First-principles data

formula & symmetry & functional & remark & bulk over shear modulus & longitudinal sound speed [km/s] & transverse sound speed [km/s] & mean sound speed [km/s] & Debye temperature [K] & minimum lattice thermal conductivity [W/(m K)] & measured \\
\hline
Mg14ZnAl & Amm2 & DFT-r2SCAN & metallic, and in good metals electrons carry most of the heat & 1.86 & 5.90 & 3.30 & 3.67 & 394 & 0.90 & - \\
orthorhombic Sr$_3$Pd$_2$Ga$_9$ & Immm, orthorhombic & DFT-r2SCAN & metallic, and in good metals electrons carry most of the heat & 1.38 & 4.12 & 2.50 & 2.77 & 303 & 0.69 & - \\
GdNi3Al9 & R32 & DFT-r2SCAN & metallic, and in good metals electrons carry most of the heat & 1.32 & 7.01 & 4.31 & 4.75 & 562 & 1.4 & - \\
hexagonal Ta$_4$AuC$_3$ & P6$_3$/mmc, hexagonal & DFT-r2SCAN & metallic, and in good metals electrons carry most of the heat & 2.23 & 5.31 & 2.81 & 3.14 & 399 & 1.1 & - \\
monoclinic Mn$_3$OF$_8$ & Cc, monoclinic & r2SCAN+U & - & 1.07 & 4.78 & 3.09 & 3.39 & 443 & 1.2 & - \\
PbTe & Pm-3m & r2SCAN+rVV10 & metallic, and in good metals electrons carry most of the heat & 3.62 & 2.67 & 1.20 & 1.35 & 128 & 0.29 & PbTe (Fm-3m): longitudinal speed of sound = 2910 m/s, or 2.91 km/s (300 K, ultrasonic pulse-echo), mean speed of sound = 1.87 km/s (polycrystal, pulse-echo ultrasound); PbTe (NaCl type, Fm-3m): transverse speed of sound = 1600 m/s; PbTe (rock salt, Fm-3m): Debye temperature = 176.7 K (0 K, from elastic constants, ultrasonic wave velocity) \\
cubic CaGd$_2$O$_4$ & Fd$\bar{3}$m, cubic & DFT-r2SCAN & - & 2.48 & 5.40 & 2.76 & 3.10 & 362 & 0.94 & - \\
cubic V$_6$AlSn & Pm$\bar{3}$, cubic & DFT-r2SCAN & metallic, and in good metals electrons carry most of the heat & 1.80 & 5.82 & 3.29 & 3.66 & 441 & 1.1 & - \\
tetragonal La$_2$NbIr$_4$Ge$_3$ & P$\bar{4}$m2, tetragonal & DFT-r2SCAN & metallic, and in good metals electrons carry most of the heat & 3.13 & 4.44 & 2.10 & 2.36 & 263 & 0.67 & - \\
hexagonal TiCo$_6$Ge$_6$ & P6/mmm, hexagonal & DFT-r2SCAN & metallic, and in good metals electrons carry most of the heat & 1.69 & 6.34 & 3.64 & 4.05 & 518 & 1.4 & - \\
hexagonal YZnGa & P6$_3$/mmc, hexagonal & DFT-r2SCAN & metallic, and in good metals electrons carry most of the heat & 1.28 & 5.15 & 3.18 & 3.51 & 384 & 0.87 & - \\
Y5AuSn3 & P63/mcm & DFT-r2SCAN & metallic, and in good metals electrons carry most of the heat & 1.63 & 4.26 & 2.48 & 2.75 & 273 & 0.57 & - \\